First-principles data

With r²SCAN, we obtain for monoclinic Cu4PtSi (C2/m) a second-order elastic constant C11 of 257 GPa, a second-order elastic constant C12 of 129 GPa, a second-order elastic constant C13 of 156 GPa, a second-order elastic constant C22 of 246 GPa, a second-order elastic constant C23 of 162 GPa and a second-order elastic constant C33 of 263 GPa.
Calculations on rhombohedral TiSi3C4 (R3m) with PBEsol on HSE06 bands + spin-orbit coupling yield a mean mobility of electrons over crystal directions at 300 K of 123.7 cm² V⁻¹ s⁻¹, an in-plane (basal) electron mobility at 300 K of 166.6 cm² V⁻¹ s⁻¹, a c-axis component of the electron mobility tensor at 300 K of 37.81 cm² V⁻¹ s⁻¹, a p-type carrier mobility at 300 K (orientational average) of 82.84 cm² V⁻¹ s⁻¹, a mobility of holes parallel to the basal plane at T = 300 K of 112.9 cm² V⁻¹ s⁻¹ and a 300 K hole mobility along the crystallographic c axis of 22.68 cm² V⁻¹ s⁻¹.
With HSE, we obtain for tetragonal BST50 (BaSrTi2O6) (P4/mmm) a theoretical smallest direct band-gap energy E_g,dir of 3.52 eV, a ρ_calc of 5.68 g/cm³ and a signed distance to the hull of all other phases (positive above) of 6 meV/atom. Measurements on BaSrTi2O6 (alloy, Pm-3m) find a smallest direct gap of 3.96 eV (film, optical transmittance).
With r²SCAN, we obtain for hexagonal Ga6La2Ba (P6/mmm) a maximum ρλ over the transport axes of 25.8 ×10⁻¹⁶ Ω m².
Calculations on monoclinic silicon monotelluride (SiTe) (Cm) with r2SCAN + spin-orbit coupling (remark: The undoped crystal's own electrons and holes change the coefficient by 10 μV/K or more up to 10¹⁸ per cm³ at 600 K and up to 10¹⁹ at 900 K, and the second set's often at heavier doping and lower temperature too. Those values, of which some even have their sign reversed, hang on the gap, and on giving electrons and holes the same relaxation time. r2SCAN usually makes a gap too narrow. HSE06 gives these bands a gap of 0.92 eV) yield an undoped Seebeck coefficient at 600 K of -101 uV/K and an undoped Seebeck coefficient at 900 K of -87 uV/K.
Calculations on orthorhombic InSbSe3 (Cmc2_1) with r2SCAN and r2SCAN+rVV10 (remark: signs depend on the cell's orientation) yield a linear EO (Pockels) coefficient r33 of -11.4 pm/V, a linear EO (Pockels) coefficient r51 of 10.3 pm/V, a linear EO (Pockels) coefficient r13 of 7.79 pm/V, a linear EO (Pockels) coefficient r23 of -1.90 pm/V and a linear EO (Pockels) coefficient r42 of -1.13 pm/V.
Calculations on Fe6RhPt5 (Immm) with r²SCAN yield a plasma frequency of 6.09 eV, a v_F,rms of 5.08 ×10⁵ m/s, a resistivity–mean free path product (ρλ) of 8.63 ×10⁻¹⁶ Ω m², a minimum unscreened plasma frequency of 5.92 eV, a maximum plasma frequency of 6.23 eV and a ρ_0λ along the best axis of 7.67 ×10⁻¹⁶ Ω m².
Calculations on Mo vacancy in WMoO6 (Amm2) with r2SCAN with HSE06 band edges (remark: From another starting structure this defect rearranged the whole cell, so a lower form exists, its energies are upper limits, and its levels may be wrong) yield a charge-state transition level (-1/-2) referenced to the VBM of 1.49 eV, a charge-state transition level (-1/-2) under the CBM of 1.24 eV, a charge-state transition level (-2/-6) referenced to the VBM of 2.48 eV and a charge-state transition level (-2/-6) under the CBM of 0.25 eV.
Calculations on Cs3Fe2F9 (P63/mmc) with r2SCAN+U yield a total magnetic moment per atom of 0.00 μ_B/atom.
Calculations on orthorhombic Pt3Pd3Hf2 (Pmmm) with r²SCAN yield an optical reflectivity R at 450 nm of 62 %, an optical reflectivity R at 550 nm of 61 %, an optical reflectivity R at 633 nm of 59 % and an optical reflectivity R at 650 nm of 58 %.
With GGA-PBEsol, we obtain for NiAs-type BeTe (P63/mmc) a mean atomic volume of 18.7 Å3/atom.
Calculations on cubic rubidium sulfide(111) surface (terminated by Rb over S, from the bulk band edges) with HSE yield a surface ionisation energy of 3.42 eV.
Calculations on Bi2CuRuO6 (P21/c) with r2SCAN shifted to the HSE06 gap yield a photon energy at which the direct absorption coefficient reaches 10 μm⁻¹ of 1.66 eV and an ideal solar cell efficiency for a 0.5 μm thick absorber with direct absorption only of 25.7 %.
With r²SCAN, we obtain for tetragonal In4Au3RhSr2 (P-4m2) a plasma frequency of 4.54 eV, a v_F,rms of 6.35 ×10⁵ m/s, a resistivity–mean free path product (ρλ) of 16.0 ×10⁻¹⁶ Ω m², a minimum unscreened plasma frequency of 2.61 eV, a maximum plasma frequency of 5.25 eV and a ρ_0λ along the best axis of 12.0 ×10⁻¹⁶ Ω m².
Calculations on trigonal CuRh2(0001) surface (P-3m1) with RPA, on RPBE's structures yield an adsorption energy of OH in the random phase approximation of -0.41 eV.
Calculations on monoclinic Y6P5Te (C2/m) with r²SCAN yield a minimum Y–P interatomic distance of 2.74 angstrom and a minimum Y–Te interatomic distance of 3.03 angstrom.
Calculations on hexagonal WMg2B6 (P6/mmm) with r²SCAN yield a main component V_zz of the EFG tensor at Mg of -0.09 ×10²¹ V/m², an EFG asymmetry (Mg) of 0.00, a Mg quadrupolar coupling magnitude of 0.439 MHz, a Mg NQR frequency ν_NQR (highest line) of 0.132 MHz, a main component V_zz of the EFG tensor at W of 15.1 ×10²¹ V/m² and an EFG asymmetry (W) of 0.00.
Calculations on O on As's site in Ga2SbAs (I-42d) (in the growth that favours it most) with r2SCAN+rVV10 with HSE06 band edges yield a formation energy ΔE_f with the Fermi level at the center of the bandgap of 2.18 eV.
Calculations on monoclinic Bi2Pd3Se2 (C2/m) (-0.75% [001] uniaxial strain) with vdW-DF yield a mean atomic volume of 24.1 Å3/atom.
Calculations on orthorhombic CrEu2O3 (Immm) with r2SCAN+U yield a europium 5d occupation number per atom of 1.1, a centre of gravity of the occupied Eu 5d states with respect to the Fermi energy of -4.54 eV, a europium 4f occupation number per atom of 6.8, a centre of gravity of the occupied Eu 4f states with respect to the Fermi energy of -0.33 eV, a chromium 3d occupation number per atom of 4.4 and a centre of gravity of the occupied Cr 3d states with respect to the Fermi energy of -3.17 eV.
With r2SCAN+rVV10, we obtain for rhombohedral InScSe2 (R-3m) (remark: without LO-TO splitting) a highest phonon wavenumber at q = 0 (without LO–TO splitting) of 275 cm^-1.
With r2SCAN+rVV10, we obtain for monoclinic TcCd2I8 (C2/m) a Tc-projected spin moment magnitude from a calculation with spin-orbit coupling of 2.30 Bohr magnetons.
Calculations on trigonal Be2MgSrH8 (P-3) with r²SCAN yield an electron DOS effective mass of 2.2 m_e, an electron effective density of states (Nc) at 300 K of 8.1e+19 cm⁻³, an energy offset of the second conduction band from the first of 1.40 eV, a valence-band hole effective mass of 1.5 m_e, a density of states effective mass of holes of 4.7 m_e and an effective DOS N_v (T = 300 K) of 2.5e+20 cm⁻³.
With r2SCAN+U, we obtain for monoclinic MoCsF5 (C2/c) a minimum Mo–F interatomic distance of 1.92 angstrom and a minimum Cs–F interatomic distance of 3.05 angstrom.
With r²SCAN, we obtain for hexagonal ZnCo5Ge3 (P6_3/mcm) a mean Bader effective charge Q_B of Co of -0.02 e, a mean Bader effective charge Q_B of Zn of 0.20 e and a mean Bader effective charge Q_B of Ge of -0.03 e.
Calculations on cubic AlPtFeTi (F-43m) with r²SCAN yield a mean Bader effective charge Q_B of Ti of 1.47 e, a mean Bader effective charge Q_B of Fe of -0.58 e, a mean Bader effective charge Q_B of Pt of -2.70 e and a mean Bader effective charge Q_B of Al of 1.81 e.
With r²SCAN, we obtain for La5Au4Ga (P4/mmm) a rigidity modulus of 20.9 GPa, a Young's modulus E of 56.8 GPa, a Poisson coefficient of 0.36, a ρ_calc of 9.60 g/cm³, a bulk modulus of 67.9 GPa and a universal anisotropy factor A_U of 0.06.
Calculations on monoclinic Hg2NaF6 (C2/m) with HSE yield a theoretical band gap E_g of 0.00 eV.
Calculations on monoclinic Sn3Se2S2 (C2/m) (300 K) with r2SCAN+rVV10 yield a size of cubic forces relative to harmonic forces in per cent for classical thermal motion of 18, a percentage contribution of four-phonon processes to the scattering of heat-carrying phonons of 15 and a percent of lattice heat conduction due to interband phonon tunneling of 4.
Calculations on trigonal magnesium orthosilicate (Mg2SiO4) (P-3m1) (+1.2% [11-20] uniaxial strain) with r²SCAN (remark: without LO-TO splitting) yield a highest phonon wavenumber at q = 0 (without LO–TO splitting) of 982 cm^-1. Experiment gives unstrained Mg2SiO4 (spinel, Fd-3m) a highest zone-centre phonon of 837 cm⁻¹ (powder, micro-Raman).
Calculations on monoclinic SnIn3Au8 (Cm) with r²SCAN yield a second-order elastic constant C44 of 18.3 GPa, a second-order elastic constant C55 of 10.0 GPa, a second-order elastic constant C66 of 18.8 GPa, a second-order elastic constant C15 of -9.2 GPa, a second-order elastic constant C25 of 2.2 GPa and a second-order elastic constant C35 of 5.2 GPa.
Calculations on the (210) surface of W3Al (Fm-3m) with r²SCAN yield a specific surface energy of 2.85 J/m2.